InAlN2 in Pmm2 | PET-MAD-S 1.6 (machine-learned potential) | direction-averaged lattice contribution to the thermal conductivity at room temperature 71.08 W m⁻¹ K⁻¹ | lattice thermal conductivity (κ_xx + κ_yy + κ_zz)/3 at room temperature with one isotope per element 71.63 W m⁻¹ K⁻¹
CuPt-ordered Ga0.5Al0.5As | PET-OMAD-S (machine-learned potential) | direction-averaged lattice contribution to the thermal conductivity at room temperature 31.19 W m⁻¹ K⁻¹ | lattice contribution to the thermal conductivity normal to the c axis at room temperature 32.27 W m⁻¹ K⁻¹ | κ_L along the c axis at room temperature 29.01 W m⁻¹ K⁻¹ | lattice thermal conductivity (κ_xx + κ_yy + κ_zz)/3 at room temperature with one isotope per element 31.56 W m⁻¹ K⁻¹ [experimental value: Ga0.5Al0.5As (alloy, F-43m): thermal conductivity = 11 W/(m K) (alloy)]
KNa2Sb in Fm-3m, cubic | PET-MAD-S 1.6 (machine-learned potential) | direction-averaged lattice contribution to the thermal conductivity at room temperature 1.464 W m⁻¹ K⁻¹ | lattice thermal conductivity (κ_xx + κ_yy + κ_zz)/3 at room temperature with one isotope per element 1.466 W m⁻¹ K⁻¹
GaSe in Pnnm, orthorhombic | PET-MAD-S 1.6 (machine-learned potential) | direction-averaged lattice contribution to the thermal conductivity at room temperature 5.367 W m⁻¹ K⁻¹ | lattice thermal conductivity (κ_xx + κ_yy + κ_zz)/3 at room temperature with one isotope per element 5.460 W m⁻¹ K⁻¹ [experimental value: GaSe (P-6m2): thermal conductivity = 16.2 W/(m K) (single crystal, in the basal plane, 300 K, read from curves of Guseinov & Rasulov 1966)]
Zn2HfO4 in Imma, orthorhombic | r2SCAN (remark: doubtful: two programs disagree under PBEsol) | direction-averaged lattice contribution to the thermal conductivity at room temperature 6.017 W m⁻¹ K⁻¹ | lattice thermal conductivity (κ_xx + κ_yy + κ_zz)/3 at room temperature with one isotope per element 6.060 W m⁻¹ K⁻¹
BaSe3 in P-421m, tetragonal, +1.2% uniaxial strain along [100] | PET-MAD-S 1.6 (machine-learned potential) | direction-averaged lattice contribution to the thermal conductivity at room temperature 0.858 W m⁻¹ K⁻¹ | lattice contribution to the thermal conductivity normal to the c axis at room temperature 0.862 W m⁻¹ K⁻¹ | κ_L along the c axis at room temperature 0.850 W m⁻¹ K⁻¹ | lattice thermal conductivity (κ_xx + κ_yy + κ_zz)/3 at room temperature with one isotope per element 0.860 W m⁻¹ K⁻¹ [experimental value: unstrained BaSe3 (P-421m): thermal conductivity = 1.07 W/(m K) (polycrystal, 295 K, total thermal conductivity of a semiconductor)]
beta-SrCN2 | PBEsol (remark: doubtful) | direction-averaged lattice contribution to the thermal conductivity at room temperature 7.373 W m⁻¹ K⁻¹ | lattice contribution to the thermal conductivity normal to the c axis at room temperature 7.101 W m⁻¹ K⁻¹ | κ_L along the c axis at room temperature 7.916 W m⁻¹ K⁻¹ | lattice thermal conductivity (κ_xx + κ_yy + κ_zz)/3 at room temperature with one isotope per element 7.393 W m⁻¹ K⁻¹
chalcopyrite ZnSnP2 in I-42d, tetragonal, +0.8% biaxial strain in the (100) plane | PET-OMat-S+D3(BJ) (machine-learned potential) | direction-averaged lattice contribution to the thermal conductivity at room temperature 38.44 W m⁻¹ K⁻¹ | lattice contribution to the thermal conductivity normal to the c axis at room temperature 38.14 W m⁻¹ K⁻¹ | κ_L along the c axis at room temperature 39.04 W m⁻¹ K⁻¹ | lattice thermal conductivity (κ_xx + κ_yy + κ_zz)/3 at room temperature with one isotope per element 44.32 W m⁻¹ K⁻¹ [experimental value: unstrained ZnSnP2 (I-42d): thermal conductivity = 4.2 W/(m K) (polycrystal, 300 K, flash thermal diffusivity)]
GaN | r2SCAN | direction-averaged lattice contribution to the thermal conductivity at room temperature 237.1 W m⁻¹ K⁻¹ | lattice contribution to the thermal conductivity normal to the c axis at room temperature 238.5 W m⁻¹ K⁻¹ | κ_L along the c axis at room temperature 234.2 W m⁻¹ K⁻¹ | lattice thermal conductivity (κ_xx + κ_yy + κ_zz)/3 at room temperature with one isotope per element 326.6 W m⁻¹ K⁻¹ [experimental value: thermal conductivity = 2.25 W/(cm K) (wurtzite, 300 K), thermal conductivity = 2 W/(cm K) (single crystal, 1e+18 carriers per cm³, in the basal plane, 298 K, n-type, laser flash), thermal conductivity = 2 W/(cm K), or 200 W/(m K) (single crystal, 1e+18 carriers per cm³, along c, 298 K, n-type, laser flash)]